{"compound": "Ag4AlSn", "space_group": "P4/mmm", "method": "r²SCAN", "volume [Å³/atom]": 18.2}
{"compound": "cubic double perovskite strontium aluminum niobate", "method": "SevenNet-0 (machine-learned potential)", "lowest optical phonon at the zone centre (negative if imaginary) [cm⁻¹]": -45.11}
{"compound": "Te replacing Si at the interface between Si(001) and SiO2, model with interface roughness", "system": "1.69·10¹⁴ at./cm²", "method": "HSE06", "remark": "energies inside the oxide are probably several eV too high; a lone dopant may differ; an idealized interface; this method failed its lab check", "energy relative to the main interface site (in place of Si, in the interior of Si) [eV]": 1.30, "energy relative to the main interface site (in place of Si, in the interface) [eV]": 0.00, "energy relative to the main interface site (in place of O, in the interface) [eV]": -0.05, "energy relative to the main interface site (in place of Si, in the interior of SiO2) [eV]": 6.44}
{"compound": "Cs5Li3Al6TiF30", "space_group": "Cm", "method": "r²SCAN", "density [g/cm³]": 3.37, "energy above competing phases [meV/atom]": 64, "cohesive energy [eV/atom]": 4.92}
{"compound": "P-3m1 Ni2In3 (10-10) grown on P4/nmm BiOCl (001)", "method": "r²SCAN+rVV10", "shortest distance across [Å]": 2.54, "interface dipole [eV]": -0.228}
{"compound": "LaAgZn2", "space_group": "Fm-3m", "method": "PBEsol", "bulk modulus [GPa]": 74}
{"compound": "HgCdOSe", "space_group": "Pca21", "method": "HSE06", "theoretical band gap [eV]": 0.25}
{"compound": "chalcopyrite magnesium silicon diphosphide", "method": "MS2", "volume [Å³/atom]": 20.7, "experiment": "volume 20.65 Å³/atom (diffraction)"}
{"compound": "Hf2NbMoC4(11-20) surface", "space_group": "R3m", "system": "4.8 Å thick", "method": "HSE06", "theoretical band gap [eV]": 0.00}
{"compound": "Sr2Ca4As3F2", "space_group": "I4/mmm", "method": "r²SCAN", "resistivity times mean free path along worst axis [×10⁻¹⁶ Ω m²]": 919}
{"compound": "La4Pd2In5", "space_group": "P2/m", "method": "r²SCAN", "unscreened plasma energy of free electrons [eV]": 3.20, "least unscreened plasma energy over polarisations [eV]": 2.64, "lowest plasmon [eV]": 11.53, "plasmonic quality −ε1/ε2 at 633 nm": 0.30, "sunlight absorbed by an opaque piece [%]": 40, "daylight through a 10 nm film [%]": 30}
{"compound": "W (110) on top of TaN-terminated ε-TaN-type TaN (0001)", "method": "r²SCAN+rVV10", "work of separation [J/m²]": 4.01, "work of adhesion (at most twice the metal's surface energy) [J/m²]": 4.01, "contact angle [degrees]": 89, "spacing [Å]": 1.89}
{"compound": "BaMnPF", "space_group": "P4/nmm", "method": "r²SCAN", "lattice constant a [Å]": 4.253, "lattice constant c [Å]": 9.467, "density [g/cm³]": 4.699, "mean distance to the nearest neighbour [Å]": 2.587, "experiment": "a = 4.179, c = 9.504 Å (293 K, diffraction)"}
{"compound": "La3Ge5", "space_group": "P-62c", "method": "r²SCAN", "mean Bader charge (La) [e]": 1.42, "mean Bader charge (Ge) [e]": -0.85}
{"compound": "Pr2Co2Al", "space_group": "C2/c", "method": "r²SCAN", "elastic constant (C44) [GPa]": 23.4, "elastic constant (C55) [GPa]": 26.7, "elastic constant (C66) [GPa]": 26.6, "elastic constant (C15) [GPa]": -6.8, "elastic constant (C25) [GPa]": -5.1, "elastic constant (C35) [GPa]": -3.2}
{"compound": "Cs2KZnF6", "space_group": "Fm-3m", "method": "r²SCAN", "site moments (Zn) [μB]": 0.27, "site moments (F) [μB]": 0.12}
{"compound": "Si (110)–GdSi2 interface, with Cl segregated at the interface", "method": "r²SCAN", "interface energy [J/m²]": 0.15}
{"compound": "CdZn4Se4S", "space_group": "Imm2", "method": "r²SCAN", "distance to the next valence band [eV]": 0.00}
{"compound": "rutile VO2", "space_group": "P42/mnm", "method": "r²SCAN+U", "shear modulus [GPa]": 130, "Young's modulus [GPa]": 336, "Poisson ratio": 0.29, "density [g/cm³]": 4.67, "hydrostatic bulk modulus [GPa]": 263, "universal anisotropy index": 1.1, "experiment": "density 4.65 g/cm³ (C4 (rutile type)); VO2 (monoclinic M1, P21/c): bulk modulus 213 GPa (300 K, high-pressure powder XRD)"}
{"compound": "Ag3Cd2BiO6(010) surface", "space_group": "C2/m", "system": "10.1 Å thick", "method": "r²SCAN", "mean distance to the nearest neighbour [Å]": 2.104, "distance between the film's outermost nuclei [Å]": 8.168, "shortest distance between two atoms [Å]": 2.045}
{"compound": "SrAuSb", "space_group": "P-6m2", "method": "PBEsol", "energy of formation [eV/atom]": -0.88}
{"compound": "WPt4Cu3(100) surface", "space_group": "I4/mmm", "system": "7.8 Å thick", "method": "HSE06", "density of states within about 0.2 eV of the Fermi level [states/eV per atom]": 0.394}
{"compound": "TaNiCo2", "space_group": "P4/mmm", "method": "PBEsol+DMFT", "largest lasting moment of a d shell in the paramagnet [μB]": 0.246, "largest instantaneous moment of a d shell [μB]": 1.425, "mass enhancement of the quasiparticles": 1.516}
{"compound": "La6MgGe2S14", "space_group": "P3", "method": "r²SCAN", "highest phonon frequency [cm-1]": 438, "highest longitudinal phonon frequency at gamma [cm-1]": 438, "mean phonon frequency [cm-1]": 196, "Debye temperature of the mean phonon frequency [K]": 375, "widest phonon gap [cm-1]": 40, "zero point energy [meV/atom]": 36.4}